| formula | symmetry | case | method | remark | calculated E<sub>g</sub> [eV] | expt. |
|---|---|---|---|---|---|---|
| ordered BeTe<sub>0.25</sub>Se<sub>0.75</sub> | P-43m, no. 215 | - | DD-r2SCANH with spin-orbit coupling | - | 3.1 | - |
| La3Cr4AmO12 | Pm | - | HSE06 | - | 3.1 | - |
| NaBaSbS<sub>3</sub> | P2<sub>1</sub>/c, no. 14 | - | HSE06 | - | 2.7 | - |
| Ag<sub>3</sub>TaSSe<sub>3</sub> | R3m, no. 160 | - | MGGAC | - | 2.1 | - |
| CI<sub>4</sub> | Fdd2, no. 43 | - | LDA | - | 1.1 | - |
| pyrite-type SnN<sub>2</sub> | - | - | HSE06 | - | 2.4 | - |
| Ti5Pd6Sn | Immm | - | r²SCAN | - | 0.0 | - |
| WAlSe4 | Cmmm | - | r2SCAN-L | - | 0.0 | - |
| Ti4Nb2GaAlH2 | I4/mmm | - | PBEsol | - | 0.0 | - |
| Ba<sub>2</sub>SmUO<sub>6</sub> (barium samarium uranium oxide) | I4/m, no. 87 | - | HSE06 | 4f levels left out | 4.0 | - |
| GaAs<sub>0.25</sub>P<sub>0.75</sub> | P6<sub>3</sub>mc, no. 186 | substitutionally disordered alloy | HSE06 | - | 2.0 | GaP0.75As0.25 (alloy, F-43m): band gap = 2.12 eV (300 K, indirect, single-crystal epitaxial film, optical measurement) |
| CePr<sub>3</sub>N<sub>4</sub> (cerium praseodymium nitride) | Cmmm, no. 65 | - | HSE06 | 4f levels left out | 0.0 | - |
| Rb<sub>2</sub>KUTe<sub>4</sub> (rubidium potassium uranium telluride) | P2/m, no. 10 | - | HSE06 | - | 0.9 | - |
| AgAsS2 | R-3 | - | r²SCAN | - | 1.7 | AgAsS2 (C2/c): band gap = 1.95 eV (powder, diffuse reflectance absorption edge) |
| LiYCd<sub>2</sub>Te<sub>4</sub> (lithium yttrium cadmium telluride) | P-3m1, no. 164 | - | G0W0 with spin-orbit coupling | - | 1.9 | - |
| Cs2KCa2Cl7 | I4/mmm | - | HSE06 | - | 6.4 | - |
| Cs<sub>2</sub>CoI<sub>5</sub> (cesium cobalt iodide) | I4mm, no. 107 | - | HSE06 | - | 0.4 | - |
| ZnRu2O6 | P42/mnm | - | HSE06 | - | 1.4 | - |
| FrBe2(BO3)F2 | R32 | - | HSE06 | - | 7.3 | - |
| Sr2CaI6 | P-62m | - | r2SCANh | - | 3.9 | - |
| Mg<sub>2</sub>SiSe<sub>4</sub> | Pnma, no. 62 | - | G0W0 with spin-orbit coupling | - | 3.9 | - |
| TbS<sub>2</sub> (terbium sulfide) | P4/nmm, no. 129 | - | HSE06 | 4f levels left out | 0.0 | - |
| Y<sub>3</sub>FeO<sub>6</sub> (yttrium iron oxide) | Cmc2<sub>1</sub>, no. 36 | - | HSE06 | - | 4.3 | - |
| BaSi6ON8 | Imm2 | - | HSE06 | - | 5.6 | - |
| La<sub>2</sub>MoO<sub>6</sub> (lanthanum molybdenum oxide) | I4<sub>1</sub>/acd, no. 142 | - | r²SCAN | - | 3.0 | optical gap = 3.65 eV (at an unstated temperature, by reflection spectroscopy, on a powder) |
| CTe<sub>2</sub> | P4<sub>2</sub>/mnm, no. 136 | - | optPBE-vdW | - | 0.9 | - |
| BaTe4O9 | C2/c | - | HSE06 | - | 4.3 | - |
| TaSe5 | Cmcm | - | HSE06 | - | 0.0 | - |
| ordered MgSnAs<sub>0.5</sub>P<sub>1.5</sub> | C2, no. 5 | - | HSE06 | - | 1.9 | - |
| Cs<sub>2</sub>Sr<sub>2</sub>(CO<sub>3</sub>)<sub>3</sub> | I2<sub>1</sub>3, no. 199 | - | r²SCAN | - | 5.3 | - |
| ordered Na<sub>0.5</sub>Li<sub>0.5</sub>BiO<sub>3</sub> | P2<sub>1</sub>/c, no. 14 | - | HSE06 | - | 1.4 | - |
| HfO<sub>0.128</sub>S<sub>1.872</sub> | P-3m1, no. 164 | substitutionally disordered alloy | HSE06 | - | 2.0 | - |